tetragonal Ti4ZrCu (P4/mmm) was studied in vdW-DF2, where its E_f equals -0.03 eV atom⁻¹.
Within DFT (r2SCAN), hexagonal Gd5Pb3 (P63/mcm) is found to have an E_f of -0.70 eV atom⁻¹.
Rb2CoS2 (Ibam) was studied in r2SCAN+rVV10, where its E_f equals -1.04 eV atom⁻¹.
Within r2SCAN+U, orthorhombic Bi2NpO6 (Pnnm) is found to have an E_f of -2.05 eV atom⁻¹.
Within hybrid DFT (HSE06), MgScIr4 (F-43m) is found to have an E_f of -0.54 eV atom⁻¹.
Within DFT (LDA), hexagonal SnSe (P63mc) (remark: doubtful: it includes the strain energy of another functional's geometry) is found to have an E_f of -0.35 eV atom⁻¹. Experiment gives SnSe (Pnma) a formation enthalpy of -88.6 kJ/mol.
Within DFT (r2SCAN), triclinic Bi2Pd3RhO8 (P-1) is found to have an E_f of -0.95 eV atom⁻¹.
Within DFT (r2SCAN), cubic Hf2RhZn (Fm-3m) is found to have an E_f of -0.48 eV atom⁻¹.
monoclinic BiRuO4 (C2/c) was studied in r2SCAN+rVV10, where its E_f equals -1.26 eV atom⁻¹.
Within BEEF-vdW, tetragonal Sr4Cl3FAt4 (I-42m) is found to have an E_f of -2.37 eV atom⁻¹.
trigonal HfMo2O8 (P-3m1) was studied in r2SCAN+rVV10, where its E_f equals -2.55 eV atom⁻¹.
Within r2SCAN+rVV10, monoclinic FeTiAsSe2 (P21/m) is found to have an E_f of -0.69 eV atom⁻¹.
La4Ag3Ga2 (P-3m1) was studied in DFT (r2SCAN), where its E_f equals -0.35 eV atom⁻¹.
Within hybrid DFT (HSE06), CoPt (P4/nmm) (remark: doubtful: it includes the strain energy of another functional's geometry) is found to have an E_f of -0.16 eV atom⁻¹. When CoPt (P4/mmm) is measured, the formation enthalpy is -25 kJ/mol, or -0.13 eV/atom (thermochemical compilation).
Within DFT (r2SCAN), cubic ZnAl5S8 (F-43m) is found to have an E_f of -1.13 eV atom⁻¹.
Within DFT (r2SCAN), tetragonal Ba2Nb5O9 (P4/mmm) is found to have an E_f of -2.83 eV atom⁻¹.
Within DFT (r2SCAN), trigonal Ni2Be2P (P3m1) is found to have an E_f of -0.43 eV atom⁻¹.
Zr2Hf3Ir (R-3m) was studied in DFT (r2SCAN), where its E_f equals -0.39 eV atom⁻¹.
Within DFT (r2SCAN), tetragonal Zr2AgIn (P4/mmm) is found to have an E_f of -0.23 eV atom⁻¹.
Mg2InSn2 (Cmmm) was studied in DFT (r2SCAN), where its E_f equals -0.04 eV atom⁻¹.
RhSi (P21/c) was studied in r2SCAN-L, where its E_f equals -0.68 eV atom⁻¹. Experiment gives RhSi (P213) a formation enthalpy of -122.17 kJ/mol.
triclinic C14H12Co3N2O12 (P-1) was studied in r2SCAN+rVV10, where its E_f equals -0.65 eV atom⁻¹.
triclinic Cu2Mn3Ti(PO4)6 (P1) was studied in r2SCAN+U, where its E_f equals -2.24 eV atom⁻¹.
monoclinic C8H4Cl2N2 (C2/c) was studied in r2SCAN+rVV10, where its E_f equals 0.00 eV atom⁻¹.
Cd2SeS (C2/m) was studied in DFT (r2SCAN), where its E_f equals -0.70 eV atom⁻¹.
cubic LaCu3Ti4O12 (Im-3) was studied in r2SCAN+U, where its E_f equals -2.67 eV atom⁻¹.
orthorhombic V3AsN (Cmcm) was studied in DFT (r2SCAN), where its E_f equals -0.86 eV atom⁻¹.
triclinic V2WSiGe5 (P1) was studied in vdW-DF3-opt1 (remark: doubtful: it includes the strain energy of another functional's geometry), where its E_f equals -0.14 eV atom⁻¹.
Within AM05, monoclinic HfWTi2Si4 (Pm) is found to have an E_f of -0.66 eV atom⁻¹.
tetragonal Hf6CoCu (I4/mmm) was studied in DFT (r2SCAN), where its E_f equals -0.11 eV atom⁻¹.
Within N12, monoclinic HgCdSSe (Cm) (remark: doubtful: it includes the strain energy of another functional's geometry) is found to have an E_f of -0.33 eV atom⁻¹.
Within r2SCAN+U, a disordered solid solution of Gd0.625Y0.375VO3 (Pnma) is found to have an E_f of -3.25 eV atom⁻¹.